formula & symmetry & system & theory & remark & result & experiment \\
\hline
SrCa3Ti4O12 & Pm & electrons & HSE06+SOC & - & peak thermoelectric power factor per relaxation time at 300 K for a thermopower magnitude of 100 μV/K or more 21 ×10¹⁰ W/(m K² s) & - \\
FeNb/ZrO$_2$ & - & - & r²SCAN with HSE06 band edges & a learned potential made the glass; doubtful & Φ$_{Bp}$ 3.924 eV & - \\
C$_8$H$_7$CoN$_3$OS$_2$ & P-1 & - & r²SCAN+rVV10 & - & ΔE$_{hull}$ 324 meV per atom; atomization energy per atom 4.86 eV atom⁻¹; density 1.82 g/cm^3 & - \\
RuRh$_4$Al$_5$ & P4/mmm & - & r2SCAN meta-GGA & - & unscreened free-electron (Drude) plasma energy 4.34 eV; lowest unscreened intraband plasma energy over electric-field directions 4.20 eV; energy of the lowest plasmon mode 20.19 eV; LSPR quality factor −ε′/ε″ (λ = 633 nm) 0.03; solar absorptance of an opaque sample 46 %; VLT (10 nm film) 32 % & - \\
Ca$_7$CrN$_6$ & Pbcn & - & r²SCAN shifted to the HSE06 gap & - & long-wavelength refractive index 2.47; optical dielectric constant 6.10; index of refraction at 589 nm 3.02; birefringence in the long-wavelength limit 0.075; refractive-index anisotropy at 589 nm 0.866; absorption threshold for vertical transitions at α = 1 μm⁻¹ 1.92 eV & - \\
MgSnF6 & C2/m & - & rev-vdW-DF2 & - & computed band-gap energy 4.59 eV & - \\
Zn$_2$MnV$_3$O$_8$ & C2/m & - & r²SCAN+U & - & N$_v$ at 300 K 2.5e+20 cm⁻³; ΔE to next VB (same spin) 0.06 eV; energy separation between the spin-up and spin-down valence-band maxima 0.14 eV & - \\
BaSrYCu$_4$O$_8$ & Amm2 & - & HSE06 hybrid DFT & - & computed band-gap energy 0.00 eV & - \\
MgMnO$_2$ & P2$_1$/m & - & r²SCAN+U & - & electron effective mass for density of states calculations 0.35 m_e; N$_C$ (300 K) 5.2e+18 cm⁻³; energy distance to the next-lowest conduction band with the same spin orientation 1.08 eV; effective mass (holes) 4.2 m_e; DOS effective mass m*$_{DOS}$ (holes) 8.6 m_e; N$_v$ at 300 K 6.4e+20 cm⁻³ & - \\
Li$_2$IrIn & F-43m & - & HSE06+SOC & - & Seebeck coefficient at zero doping and 300 K with 1/τ(E) ∝ DOS(E) -7 uV/K; Seebeck coefficient at zero doping and 600 K with 1/τ(E) ∝ DOS(E) -12 uV/K; Seebeck coefficient at zero doping and 900 K with 1/τ(E) ∝ DOS(E) -16 uV/K & - \\
CdIn$_4$P$_4$Se & R3m & cadmium antisite on the indium site, at (0, 0, 0.59) on Wyckoff site 3a, growth optimized to form this defect & r²SCAN+rVV10 with HSE06 band edges & - & formation energy in the 0 charge state with the Fermi level at the valence band maximum 0.74 eV; formation energy in the -1 charge state with the Fermi level at the valence band maximum 0.80 eV & - \\
Ta(111)/h-BN monolayer & - & - & r²SCAN+rVV10 with HSE06 band edges & - & Φ$_{Bn}$ 1.403 eV; Φ$_{Bp}$ 4.217 eV & - \\
MgZnCdO3 & P1 & - & DD-r²SCANH & - & computed direct gap E$_g$,dir 3.085 eV & - \\
Ba$_3$Ir$_2$NbO$_9$ & P6$_3$/mmc & - & r2SCAN meta-GGA & - & bulk modulus K 155 GPa & - \\
SrPd$_4$Ga$_2$Al & R-3m & - & r2SCAN meta-GGA & - & strontium electric field gradient (V$_{zz}$) -4.34 ×10²¹ V/m²; asymmetry parameter η of the Sr EFG tensor 0.00; magnitude of the Sr quadrupole coupling constant 32.0 MHz; highest Sr NQR frequency 5.34 MHz; gallium electric field gradient (V$_{zz}$) 6.03 ×10²¹ V/m²; asymmetry parameter η of the Ga EFG tensor 0.00 & - \\
PtRh$_5$S$_8$ & F-43m & - & r2SCAN meta-GGA & - & total DOS at the Fermi energy calculated with SOC 0.53 per eV per atom; atomisation energy per atom including spin-orbit effects 4.45 eV atom⁻¹ & - \\
KNaS & Pnma & free carriers (electrons) & HSE06+SOC & - & (PF/τ)_max (300 K) 2.3 ×10¹⁰ W/(m K² s); (PF/τ)_max (600 K) 6.2 ×10¹⁰ W/(m K² s); (PF/τ)_max (900 K) 11 ×10¹⁰ W/(m K² s) & - \\
greenockite (cadmium sulphide) & - & uniaxial strain ε = -1.5% along [1-100] & PET-OMAD-S (machine-learned potential) & without LO-TO splitting & top zone-centre optical mode 296 cm⁻¹ & CdS (F-43m): highest zone-centre phonon 246 cm⁻¹ (film, 4.1 nm, 100 K, in situ resonant Raman) \\
iron-tantalum-boron metallic glass (71 at.% Fe, 8 at.% Ta and 21 at.% B) & - & - & r2SCAN meta-GGA & a learned potential made the glass & density 8.53 g/cm^3 & - \\
Mg$_3$RhGa$_2$ & Immm & - & r2SCAN meta-GGA & - & plasma energy 5.63 eV; rms electron group velocity at E$_F$ 7.02 ×10⁵ m/s; interconnect figure of merit ρλ 12.0 ×10⁻¹⁶ Ω m²; lowest Drude plasma frequency 4.94 eV; maximum plasma frequency 6.23 eV; best-axis ρλ 10.0 ×10⁻¹⁶ Ω m² & - \\
Zn$_5$SeS$_4$ & P3m1 & - & r2SCAN meta-GGA & - & ΔH$_f$ -0.94 eV atom⁻¹ & - \\
vanadium(III) fluoride & I4$_1$/a & - & r²SCAN+U & - & mean Bader atomic volume of vanadium 7.8 Å³; mean Bader atomic volume of fluorine 14.6 Å³ & - \\
HfZrCu$_2$Ga$_2$ & P-6m2 & - & r²SCAN+SOC & - & volume 16.2 Å3/atom & - \\
Cs$_2$HgOsF$_6$ & C2/m & - & r2SCAN meta-GGA & - & electron effective mass for density of states calculations 22 m_e; N$_C$ (300 K) 2.7e+21 cm⁻³; energy distance to the next-lowest conduction band with the same spin orientation 0.00 eV; energy distance to the bottom of the conduction band of opposite spin 1.99 eV; DOS effective mass m*$_{DOS}$ (holes) 18 m_e; N$_v$ at 300 K 1.9e+21 cm⁻³ & - \\